DFT results

| Crystal | Space group | Method | Result | observed |
|---|---|---|---|---|
| La1 Mg1 Pt4 | F-43m | PBEsol+SOC | electron phonon coupling lambda 0.53; three lowest branches share of lambda 49 %; superconducting temperature 0.75 K; superconducting temperature anisotropic 0.83 K; superconducting temperature by McMillan's formula 0.86 K; superconducting temperature by Allen and Dynes formula 0.87 K | - |
| Ga2 Te1 Y2 | R-3m | r2SCAN | electron phonon coupling lambda 0.12; three lowest branches share of lambda 16 %; superconducting temperature 0.00 K; superconducting temperature anisotropic 0.00 K; Sommerfeld coefficient with phonon enhancement 2.0 mJ/(K² mol of formula units); states of both spins at Fermi level 0.15 per eV per atom | - |
| B13 C2 | R-3m | r2SCAN | electron phonon coupling lambda 0.78; three lowest branches share of lambda 15 %; superconducting temperature 27 K; superconducting temperature anisotropic 29 K; superconducting temperature by McMillan's formula 28 K; superconducting temperature by Allen and Dynes formula 30 K | - |
| Mo1 Ta4 W1 | P4/mmm | PBEsol+SOC | electron phonon coupling lambda 0.54; three lowest branches share of lambda 31 %; superconducting temperature 1.5 K; superconducting temperature anisotropic 1.8 K; superconducting temperature by McMillan's formula 1.8 K; superconducting temperature by Allen and Dynes formula 1.8 K | - |
| beta-WB | Cmcm | PBEsol+SOC | electron phonon coupling lambda 0.68; three lowest branches share of lambda 43 %; superconducting temperature 5.9 K; superconducting temperature anisotropic 6.2 K; superconducting temperature by McMillan's formula 6.7 K; superconducting temperature by Allen and Dynes formula 6.9 K | superconducting temperature = 2.8 K (by magnetic measurements) |
| Cu1 Te2 | Pa-3 | PBEsol+SOC | electron phonon coupling lambda 0.49; three lowest branches share of lambda 16 %; superconducting temperature 0.66 K; superconducting temperature anisotropic 0.67 K; superconducting temperature by McMillan's formula 0.75 K; superconducting temperature by Allen and Dynes formula 0.77 K | electron–phonon coupling constant = 0.5 (by McMillan's formula, from Tc and the Debye temperature), superconducting temperature = 1.3 K (roughly, by transport and specific heat, on a single crystal) |
| Rh1 Sn1 Tb1 | P-62m | r2SCAN | electron phonon coupling lambda 0.68; three lowest branches share of lambda 51 %; superconducting temperature without 4f moments 1.5 K; superconducting temperature anisotropic without 4f moments 3.3 K; superconducting temperature by McMillan's formula without 4f moments 1.8 K; superconducting temperature by Allen and Dynes formula without 4f moments 1.9 K | - |
| Cu1 Ge1 Ti1 | Pnma | r2SCAN | electron phonon coupling lambda 0.31; three lowest branches share of lambda 17 %; superconducting temperature 0.00 K; superconducting temperature anisotropic 0.00 K; Sommerfeld coefficient with phonon enhancement 5.4 mJ/(K² mol of formula units); states of both spins at Fermi level 0.59 per eV per atom | - |
| Au1 Ge4 Ni2 | R-3m | PBEsol+SOC | electron phonon coupling lambda 0.39; three lowest branches share of lambda 30 %; superconducting temperature 0.16 K; superconducting temperature anisotropic 0.39 K; superconducting temperature by McMillan's formula 0.20 K; superconducting temperature by Allen and Dynes formula 0.20 K | - |
| S2 Sn1 Ta1 | P63/mmc | PBEsol+SOC | electron phonon coupling lambda 0.51; three lowest branches share of lambda 31 %; superconducting temperature 0.92 K; superconducting temperature anisotropic 1.4 K; superconducting temperature by McMillan's formula 1.1 K; superconducting temperature by Allen and Dynes formula 1.1 K | electron–phonon coupling constant = 0.57 (polycrystal, by McMillan's formula, McMillan formula from Tc and Debye temperature), superconducting temperature = 3 K (by electrical resistivity, on a single crystal) |
| Ge2 Pd2 Th1 | I4/mmm | PBEsol+SOC | electron phonon coupling lambda 0.49; three lowest branches share of lambda 45 %; superconducting temperature 0.67 K; superconducting temperature anisotropic 0.85 K; superconducting temperature by McMillan's formula 0.77 K; superconducting temperature by Allen and Dynes formula 0.78 K | - |
| BaCu8As4 | I4/m | PBEsol | electron phonon coupling lambda 0.33; three lowest branches share of lambda 16 %; superconducting temperature 0.00 K; superconducting temperature anisotropic 0.00 K; Sommerfeld coefficient with phonon enhancement 13 mJ/(K² mol of formula units); states of both spins at Fermi level 0.33 per eV per atom | - |
| Au6 La2 Si3 | P-62m | PBEsol+SOC | electron phonon coupling lambda 0.50; three lowest branches share of lambda 29 %; superconducting temperature 0.62 K; superconducting temperature anisotropic 0.61 K; superconducting temperature by McMillan's formula 0.80 K; superconducting temperature by Allen and Dynes formula 0.81 K | - |
| Rh1 Ta8 | I4/mmm | r2SCAN | electron phonon coupling lambda 0.53; three lowest branches share of lambda 22 %; superconducting temperature 1.3 K; superconducting temperature anisotropic 1.4 K; superconducting temperature by McMillan's formula 1.5 K; superconducting temperature by Allen and Dynes formula 1.5 K | - |
| La3RhIn3Sn2 | P-62m | PBEsol+SOC | electron phonon coupling lambda 0.20; three lowest branches share of lambda 11 %; superconducting temperature 0.00 K; superconducting temperature anisotropic 0.00 K; Sommerfeld coefficient with phonon enhancement 7.7 mJ/(K² mol of formula units); states of both spins at Fermi level 0.30 per eV per atom | - |
| B2 YIn | Pm-3m | r2SCAN | electron phonon coupling lambda 0.26; three lowest branches share of lambda 68 %; superconducting temperature 0.00 K; superconducting temperature anisotropic 0.00 K; Sommerfeld coefficient with phonon enhancement 2.7 mJ/(K² mol of formula units); states of both spins at Fermi level 0.45 per eV per atom | - |
| Nb1 Ru5 Sc4 | P4/mmm | r2SCAN | electron phonon coupling lambda 0.22; three lowest branches share of lambda 22 %; superconducting temperature 0.00 K; superconducting temperature anisotropic 0.00 K; Sommerfeld coefficient with phonon enhancement 14 mJ/(K² mol of formula units); states of both spins at Fermi level 0.48 per eV per atom | - |
| HfTa2 | P63/mmc | PBEsol+SOC | electron phonon coupling lambda 0.70; three lowest branches share of lambda 18 %; superconducting temperature 3.2 K; superconducting temperature anisotropic 3.4 K; superconducting temperature by McMillan's formula 3.4 K; superconducting temperature by Allen and Dynes formula 3.5 K | - |
| Al1 Co1 Ga4 | I4/mcm | r2SCAN | electron phonon coupling lambda 0.67; three lowest branches share of lambda 23 %; superconducting temperature 3.3 K; superconducting temperature anisotropic 3.7 K; superconducting temperature by McMillan's formula 3.7 K; superconducting temperature by Allen and Dynes formula 3.8 K | - |
| Al2 C1 Co1 Ta3 | Fd-3m | r2SCAN | electron phonon coupling lambda 0.27; three lowest branches share of lambda 5 %; superconducting temperature 0.00 K; superconducting temperature anisotropic 0.00 K; Sommerfeld coefficient with phonon enhancement 7.1 mJ/(K² mol of formula units); states of both spins at Fermi level 0.34 per eV per atom | - |
| PtCu3 | Pm-3m | PBEsol+SOC | electron phonon coupling lambda 0.17; three lowest branches share of lambda 49 %; superconducting temperature 0.00 K; superconducting temperature anisotropic 0.00 K; Sommerfeld coefficient with phonon enhancement 6.1 mJ/(K² mol of formula units); states of both spins at Fermi level 0.55 per eV per atom | - |
| Hf5 Mn1 Zn4 | P4/mmm | r2SCAN | electron phonon coupling lambda 0.16; three lowest branches share of lambda 16 %; superconducting temperature 0.00 K; superconducting temperature anisotropic 0.00 K; Sommerfeld coefficient with phonon enhancement 8.3 mJ/(K² mol of formula units); states of both spins at Fermi level 0.30 per eV per atom | - |
| Ga7 Pd3 | Im-3m | r2SCAN | electron phonon coupling lambda 0.39; three lowest branches share of lambda 15 %; superconducting temperature 0.15 K; superconducting temperature anisotropic 0.17 K; superconducting temperature by McMillan's formula 0.18 K; superconducting temperature by Allen and Dynes formula 0.18 K | - |
| Ca1 Ga1 N1 | P4/nmm | r2SCAN | electron phonon coupling lambda 0.29; three lowest branches share of lambda 47 %; superconducting temperature 0.00 K; superconducting temperature anisotropic 0.00 K; Sommerfeld coefficient with phonon enhancement 1.3 mJ/(K² mol of formula units); states of both spins at Fermi level 0.14 per eV per atom | - |